{"compound": "cubic KMnF3(110) covered by cubic InSb(110)", "method": "r²SCAN+rVV10", "work of separation (WoS) [J m⁻²]": 0.50, "shortest film–substrate distance [angstrom]": 2.18, "interface dipole barrier [eV]": 0.39}
{"compound": "orthorhombic CdAlInO4 (cadmium aluminum indium oxide)", "space_group": "Imma, No. 74", "method": "PBEsol", "static relative permittivity": 11.0}
{"compound": "monoclinic YScO4 (yttrium scandium oxide)", "space_group": "Cm, No. 8", "system": "at 3 GPa", "method": "PET-OMAD-S (machine-learned potential)", "lowest Γ-point phonon frequency excluding acoustic modes (imaginary reported as negative) [cm^-1]": 166.3}
{"compound": "tetragonal S1 Se1 Te2 Zn4", "space_group": "I-42m, No. 121", "method": "r²SCAN", "electron effective mass m* [mₑ]": 0.14}
{"compound": "triclinic Ag3 Cu1 Ra2 S8 Sn2", "space_group": "P1, No. 1", "method": "r²SCAN+rVV10", "average volume of silver atoms by Bader partitioning [Å3]": 22.3, "average volume of radium atoms by Bader partitioning [Å3]": 30.3, "average volume of copper atoms by Bader partitioning [Å3]": 16.2, "average volume of tin atoms by Bader partitioning [Å3]": 17.5, "average volume of sulfur atoms by Bader partitioning [Å3]": 28.4}
{"compound": "rhombohedral C1 O1 S1", "space_group": "R3m, No. 160", "method": "HSE06+D3", "computed minimum direct band gap [eV]": 6.373, "hole eff. mass (directional harmonic avg.) [mₑ]": 4.125, "G_VRH [GPa]": 2.57, "Young's modulus E in the Hill approximation [GPa]": 6.59, "C11 [GPa]": 7.65, "C12 [GPa]": 3.54}
{"compound": "BaNiNpS3", "space_group": "Cmcm", "method": "r²SCAN", "volume [Å3/atom]": 22.8}
{"compound": "rhombohedral Bi2 Se2 Te1", "space_group": "R3m, No. 160", "system": "+1% biaxial strain in the (0001) plane", "method": "HSE06+D3", "computed band gap [eV]": 0.75, "measured": "unstrained Bi2 Se2 Te1 (alloy, R-3m): band gap = 0.25 eV (ARPES at 10-80 K)"}
{"compound": "monoclinic Ca-Bi compound Ca2Bi3", "space_group": "C2/m, No. 12", "method": "PET-OMat-S (machine-learned potential)", "G_VRH [GPa]": 15.44, "Young's modulus E in the Hill approximation [GPa]": 40.78, "ν_H": 0.321, "v_L (polycrystal) [km/s]": 2.871, "transverse acoustic velocity v_T in polycrystalline form [km/s]": 1.475, "Θ_D (elastic) [K]": 153.2}
{"compound": "orthorhombic Ba-Ag compound BaAg", "space_group": "Pnma, No. 62", "system": "neutral Ba-site vacancy, Ba-rich", "method": "r²SCAN", "E_f (unrelaxed) [eV]": 1.85, "change in total magnetic moment [μ_B]": 0.0}
{"compound": "orthorhombic Rb2CoAuO4 (rubidium cobalt gold oxide)", "space_group": "Amm2, No. 38", "method": "r²SCAN+U shifted to the HSE06 gap", "direct absorption edge (α = 1 μm⁻¹) [eV]": 4.23, "computed E_onset − E_g [eV]": 0.31, "direct absorption edge (α = 10 μm⁻¹) [eV]": 4.28, "α at 589 nm (direct transitions only) [per μm]": 0.00, "maximum theoretical PV efficiency for a 0.5-micrometer-thick absorber (direct absorption only) [%]": 0.0}
{"compound": "orthorhombic Ti-Co-Ga compound Ti5Co6Ga", "space_group": "Immm, No. 71", "method": "r²SCAN", "saturation magnetization [T]": 0.37, "Fermi-level spin polarization [%]": 83}
{"compound": "hexagonal Ti-V-Al compound TiVAl", "space_group": "P63/mmc, No. 194", "method": "r²SCAN", "magnetic moment per atom [μB per atom]": 0.00}
{"compound": "tetragonal ScNiAlN (scandium nickel aluminum nitride)", "space_group": "P4/nmm, No. 129", "system": "(1 0 0) slab, 9.9 Å film", "method": "r²SCAN+rVV10", "surface energy γ [J m⁻²]": 1.89}
{"compound": "rhombohedral InGa6P7 (indium gallium phosphide)", "space_group": "R3m, No. 160", "system": "at 4 GPa", "method": "r²SCAN+D4", "computed minimum direct band gap [eV]": 1.609}
{"compound": "NiAs-type AlP", "system": "neutral Al on the P site, 72-atom cell", "method": "r²SCAN", "mean radial displacement of the defect's first coordination shell (positive outward) [angstrom]": 0.186, "largest host-atom relaxation distance [angstrom]": 0.205}
{"compound": "hexagonal MoTe2(0001)/trigonal Ge2Sb2Te5(0001) junction", "method": "r²SCAN+rVV10 with HSE06 band edges", "band offset VBM(film) − VBM(substrate) [eV]": -0.603, "band offset CBM(film) − CBM(substrate) [eV]": 0.273}
{"compound": "tetragonal Ba-Cu-Sn compound BaCu2Sn2", "space_group": "P4/nmm, No. 129", "method": "r²SCAN", "n(Ba 5p) per atom summed over filled states": 6.0, "band center ε_5p − E_F of occupied Ba states [eV]": -13.36, "n(Cu 3d) per atom summed over filled states": 9.8, "band center ε_3d − E_F of occupied Cu states [eV]": -3.00, "n(Sn 5s) per atom summed over filled states": 1.6, "band center ε_5s − E_F of occupied Sn states [eV]": -7.19}
{"compound": "trigonal Fr2ThI6 (francium thorium iodide)", "space_group": "P-3m1, No. 164", "method": "PBEsol", "volume [Å3/atom]": 46.6}
{"compound": "rhombohedral As2 Ba3 O8", "space_group": "R-3m, No. 166", "method": "r²SCAN", "remark": "without LO-TO splitting", "ω_max(Γ) [cm^-1]": 837}
{"compound": "hexagonal B1 Cs3 S3", "space_group": "P63/m, No. 176", "method": "HSE06", "computed band gap [eV]": 2.59}
{"compound": "Ba2Sr3CaTe6", "space_group": "C2/m", "method": "r²SCAN and r²SCAN+rVV10", "electronic contribution to the dielectric constant": 5.49, "ionic contribution to the dielectric constant": 5.80, "real part of the refractive index": 2.34, "optical anisotropy Δn": 0.004, "reflectance R (hν < E_g)": 0.161, "high-frequency polarizability α_∞ [Å³ per formula unit]": 65.8}
{"compound": "Mg3Ni2Sn2", "space_group": "R-3m", "method": "r²SCAN", "Ni-site V_zz [×10²¹ V/m²]": 3.03, "Ni-site field-gradient asymmetry parameter": 0.00, "Ni quadrupolar coupling magnitude [MHz]": 11.8, "highest Ni NQR frequency [MHz]": 5.92, "Sn-site V_zz [×10²¹ V/m²]": 24.2, "Sn-site field-gradient asymmetry parameter": 0.00}
{"compound": "tetragonal BaPdZnGe2 (barium palladium zinc germanide)", "space_group": "I-4m2, No. 119", "method": "r²SCAN", "modulus of rigidity (G) [GPa]": 32.9, "Young's modulus [GPa]": 85.1, "Poisson's ratio ν": 0.29, "crystal density [g/cm^3]": 7.07, "bulk modulus of elasticity [GPa]": 68.1, "Ranganathan–Ostoja-Starzewski anisotropy index": 0.26}
{"compound": "hexagonal Zn2Mo3O8 (zinc molybdenum oxide)", "space_group": "P63mc, No. 186", "system": "at 300 K", "method": "r²SCAN+U", "phononic part of the thermal conductivity for heat flow along the crystallographic a axis [W m-1 K-1]": 11, "b-axis lattice thermal conductivity [W m-1 K-1]": 11, "lattice thermal conductivity along [001] [W m-1 K-1]": 7.2}
{"compound": "orthorhombic Co-Rh-Ga compound Co3Rh2Ga8", "space_group": "Cmmm, No. 65", "method": "r²SCAN", "interband contribution to ε_2 at 0.5 eV": 58, "interband contribution to ε_2 at 0.75 eV": 38, "interband contribution to ε_2 at 1 eV": 40, "interband contribution to ε_2 at 1.25 eV": 32, "interband contribution to ε_2 at 1.5 eV": 23, "interband contribution to ε_2 at 2 eV": 14}
{"compound": "tetragonal Rh-Au-Zn compound RhAu2Zn4", "space_group": "I4/mmm, No. 139", "method": "r²SCAN", "L*": 87, "a*": 5, "b* value": 12, "chroma C*": 13}
{"compound": "amorphous GeSiSe (atomic ratio Ge:Si:Se = 31:35:34)", "method": "r²SCAN+rVV10", "remark": "a learned potential made the glass; this method failed its lab check; its conductivities tend to be low", "Allen-Feldman thermal conductivity at room temperature [W m-1 K-1]": 0.243, "α(300 K) [mm²/s]": 0.161}
{"compound": "hexagonal Ca1 Cd1 H1 P1", "space_group": "P63mc, No. 186", "method": "r²SCAN", "m_n* parallel to the (001) plane [mₑ]": 0.53, "m_e*[001] [mₑ]": 0.44}
{"compound": "monoclinic Au2 O6 Sb1 Ta1(1 1 0) slab", "space_group": "C2/m, No. 12", "method": "r²SCAN", "surface energy γ [J m⁻²]": 0.69}
{"compound": "trigonal Ge2 H6 Ni1", "space_group": "P-3m1, No. 164", "method": "rVV10", "lowest Γ-point phonon frequency excluding acoustic modes (imaginary reported as negative) [cm^-1]": 49.12}
{"compound": "Lu5Ir4Si10", "space_group": "P4/mbm", "method": "r²SCAN", "ΔH_f [eV atom⁻¹]": -0.92}